DFT results

Formula; Symmetry; Method; Result; experiment
Br3H4MnN; #173; HSE06 hybrid DFT; maximum absolute local magnetic moment on Mn (atomic-sphere integration) 4.54 μB; -
CsMnTiBr6; C2; HSE06 hybrid DFT; "maximum absolute local magnetic moment on Mn (atomic-sphere integration) 4.55 μB; maximum absolute local magnetic moment on Ti (atomic-sphere integration) 0.88 μB"; -
BiMgGa2O6; C2/c; HSE06 hybrid DFT; "maximum absolute local magnetic moment on O (atomic-sphere integration) 0.23 μB; maximum absolute local magnetic moment on Bi (atomic-sphere integration) 0.11 μB"; -
barium cobalt molybdenum oxide (Ba2CoMoO6); #225; HSE06 hybrid DFT; maximum absolute local magnetic moment on Co (atomic-sphere integration) 2.66 μB; ordered moment 2 μB (for Co, 4 K, neutron diffraction)
Sr5Ru2N7; P-1; HSE06 hybrid DFT; "maximum absolute local magnetic moment on Ru (atomic-sphere integration) 0.75 μB; maximum absolute local magnetic moment on N (atomic-sphere integration) 0.13 μB"; -
barium uranium plutonium oxide (Ba2UPuO6); #87; HSE06 hybrid DFT; "maximum absolute local magnetic moment on Pu (atomic-sphere integration) 4.33 μB; maximum absolute local magnetic moment on U (atomic-sphere integration) 0.92 μB"; -
silver bismuth oxide (AgBi2O4); #130; HSE06 hybrid DFT; "maximum absolute local magnetic moment on Ag (atomic-sphere integration) 0.46 μB; maximum absolute local magnetic moment on O (atomic-sphere integration) 0.11 μB"; -
Na3Fe2SbO6; C2/m; HSE06 hybrid DFT; maximum absolute local magnetic moment on Fe (atomic-sphere integration) 3.50 μB; -
Ca3Cu2O4F2; I4/mmm; HSE06 hybrid DFT; maximum absolute local magnetic moment on Cu (atomic-sphere integration) 0.66 μB; -
Ba5Fe3F19; I4/m; HSE06 hybrid DFT; maximum absolute local magnetic moment on Fe (atomic-sphere integration) 4.10 μB; -
cesium lithium copper bromide (CsLiCuBr4); #2; HSE06 hybrid DFT; maximum absolute local magnetic moment on Cu (atomic-sphere integration) 0.58 μB; -
Fe5O24P6Sn; #146; HSE06 hybrid DFT; maximum absolute local magnetic moment on Fe (atomic-sphere integration) 4.17 μB; -